DFT results

[r2SCAN+rVV10] TaRuS4 (space group #31): plasma frequency = 0.88 eV, rms Fermi velocity = 1.88 ×10⁵ m/s, resistivity times mean free path = 132 ×10⁻¹⁶ Ω m², lowest plasma frequency = 0.54 eV, highest plasma frequency = 1.23 eV, resistivity times mean free path along best axis = 75.7 ×10⁻¹⁶ Ω m²
[DFT-r2SCAN] Nb2FeCoIr2Zn2 (space group #115), 193Ir Mössbauer spectroscopy: mean isomer shift against Ir metal = 1.09 mm/s
[r2SCAN with spin–orbit coupling] In2AlN3 (space group #36), p-type conduction: highest power factor over relaxation time (300 K) = 16 ×10¹⁰ W/(m K² s), highest power factor over relaxation time (600 K) = 42 ×10¹⁰ W/(m K² s), highest power factor over relaxation time (900 K) = 59 ×10¹⁰ W/(m K² s)
[DFT-r2SCAN] Sc6Sb5Te(010) slab (space group #12), 18.5 Å thick: surface energy = 1.18 J/m²
[DFT-r2SCAN] ZnIn2Ga9 (space group #123): density = 6.56 g/cm³
[DFT-r2SCAN] Ba2Zn2Ga3 (space group #12): electrons per atom (filled shells, Ga 4p) = 2.9, band centre from the Fermi level (filled shells, Ga 4p) = -2.56 eV
[r2SCAN+rVV10 with HSE06 band edges] TbZn(100)/InTaO4(010) Schottky contact (remark: this method failed a lab check: a barrier's change between two metals on one substrate; 4f levels left out): electron barrier = 0.625 eV, hole barrier = 4.73 eV
[r2SCAN+rVV10] K2SnHCl5 (space group #36): electrons per atom (filled shells, K 3p) = 6.0, band centre from the valence band top (filled shells, K 3p) = -12.66 eV, electrons per atom (filled shells, Sn 5s) = 2.0, band centre from the valence band top (filled shells, Sn 5s) = -4.54 eV, electrons per atom (filled shells, Sn 5p) = 1.3, electrons per atom (filled shells, H 1s) = 0.4
[r2SCAN+rVV10] SmAlO3 (space group Pnma): volume = 10.4 Å³ per atom; vs lab value: volume = 10.46 Å³/atom (diffraction)
[DFT-r2SCAN] La2RhPdAs2O2 (space group #115): field gradient Vzz (La) = 8.25 ×10²¹ V/m², field gradient's asymmetry (La) = 0.12, quadrupole coupling size (La) = 41.1 MHz, highest NQR line (La) = 8.79 MHz, field gradient Vzz (Rh) = 3.05 ×10²¹ V/m², field gradient's asymmetry (Rh) = 0.00
[r2SCAN+U] Zn2CrWO6 (space group #14): field gradient Vzz (Zn) = -5.02 ×10²¹ V/m², field gradient's asymmetry (Zn) = 0.45, quadrupole coupling size (Zn) = 14.8 MHz, highest NQR line (Zn) = 4.28 MHz, field gradient Vzz (Cr) = 2.73 ×10²¹ V/m², field gradient's asymmetry (Cr) = 0.68
[DFT-r2SCAN] YIrPtSi2 (space group P4/nmm): calculated band gap = 0.00 eV
[r2SCAN+rVV10] C9H10AgNO3 (space group #4): elastic constant (C44) = 8.1 GPa, elastic constant (C55) = 3.5 GPa, elastic constant (C66) = 7.2 GPa, elastic constant (C15) = 3.8 GPa, elastic constant (C25) = 0.9 GPa, elastic constant (C35) = 0.6 GPa
[DFT-r2SCAN] hexagonal La2O3 (space group P-3m1), F on O's site next to Zr on La's site: binding energy (positive if they attract) (F_O(+1) + Zr_La(+1) → F_O–Zr_La(+2)) = 0.04 eV, binding energy (positive if they attract) (F_O(+1) + Zr_La(-1) → F_O–Zr_La(0)) = 0.33 eV
[DFT-r2SCAN] MnPt6Zn5 (space group #65): formation energy = -0.65 eV per atom
[band alignment (HSE06, as a correction to r2SCAN)] scheelite-type LaAsO4(001) slab, against: GaN: barrier for electrons from GaN by HSE06 = 1.28 eV, barrier for holes from GaN by HSE06 = 1.88 eV, limiting barrier from GaN by HSE06 at the most stable face = 1.28 eV
[DFT-r2SCAN] SrPd4P2 (space group #136): shear modulus = 42.7 GPa, Young's modulus = 115 GPa, Poisson ratio = 0.34, density = 8.14 g/cm³, hydrostatic bulk modulus = 122 GPa, universal anisotropy index = 0.67
[r2SCAN with spin–orbit coupling] ordered ZnSe0.5S0.5 (space group #156), p-type conduction: highest power factor over relaxation time (with a coefficient of at least 100 microvolt per K, 300 K) = 4.1 ×10¹⁰ W/(m K² s)
[DFT-r2SCAN] ordered TaW0.5Mo0.5S4 (space group #44), substitutional As on the S site (As_{S}) (site 4 of 4), on 1 of 16 sublattice sites: density of states within about 0.4 eV of the Fermi level = 0.475 states/eV per atom
[DFT-HSE06] BaCu(CO3)F2 (space group P63/m): calculated least direct gap = 3.95 eV
[DFT-HSE06] Si2(CN2)N2 (space group #41), W in an interstitial position (W_{i}): emission width at 300 K (electron capture at charge +1) = 0.74 eV
[PET-MAD-S 1.6 (machine-learned potential)] HfNbCSi (space group #31): lowest optical phonon at the zone centre (negative if imaginary) = 104.5 cm⁻¹
[TASK] Ga2GeSe5 (space group #63): calculated band gap = 0.00 eV
[DFT-r2SCAN] LaNiPdP2 (space group P4/nmm): interband ε2 (3 eV) = 12, interband ε2 (5 eV) = 9.5